Formula & Symmetry & System & Method & Remark & Static dielectric constant & experiment \\
\hline
MgZn2CrN4 & Pmn21 & - & r2SCAN & - & 15 & - \\
YIG (YIG) & - & - & PBE+D3 & - & 27 & static permittivity = 16.3 (garnet, ceramic, at X-band) \\
kieserite-type NiSeO4·H2O & - & - & r2SCAN+U and HSE06 & - & 6 & - \\
LaRhS3 & Pnma & - & r2SCAN & - & 23 & - \\
Mg2ZnMoO6 & R3 & - & r2SCAN & - & 15 & - \\
Ca2PtO4 & Pbam & - & r2SCAN & - & 11 & - \\
BaSrSn & Pnma & - & r2SCAN & - & 27 & - \\
wolframite-type magnesium molybdate & - & - & r2SCAN+D3(BJ) & - & 14 & MgMoO4 (C2/m): static permittivity = 7 (polycrystal, microwave measurement) \\
Ca5N2S2 & C2/m & - & r2SCAN & - & 15 & - \\
CrMoO6 & P21/c & - & r2SCAN & - & 11 & - \\
beta-platinum(II) iodide & - & - & r2SCAN & doubtful: differences from other cells or methods may come from unequal k-meshes, smearings or other settings & 8 & - \\
cobalt monogermanide (CoGe) & Pnma & - & r2SCAN+U and PBEsol+U & - & 45 & - \\
double perovskite NiMnIn2O6 & - & - & r2SCAN+U and PBEsol+U & - & 24 & - \\
Ag6N2O6SeS & R3 & - & PBEsol & doubtful & 9 & - \\
ordered CdSe0.25S0.75 & R3m & - & r2SCAN and r2SCAN+rVV10 & - & 9 & - \\
rhombohedral sodium hexafluoroarsenate & - & - & r2SCAN & - & 4 & - \\
ZnPtF6 & R-3 & - & r2SCAN & - & 6 & - \\
BaZr3O4F6 & Fm-3m & - & r2SCAN & - & 16 & - \\
tetragonal potassium hexafluoroantimonate & P42/mcm & - & r2SCAN & has imaginary modes & 6 & - \\
lead perrhenate (PbRe2O8) & P31m & - & r2SCAN & - & 13 & - \\
Ce2N2Se & P-3m1 & - & r2SCAN & - & 33 & - \\
Cu2GaAlTe4 & I-4 & - & r2SCAN and r2SCAN+rVV10 & - & 12 & - \\
HfThCl8 & I-4m2 & +1.5% biaxial strain in the (110) plane & PBEsol & - & 13 & - \\
beta-platinum dioxide & - & - & r2SCAN & - & 15 & - \\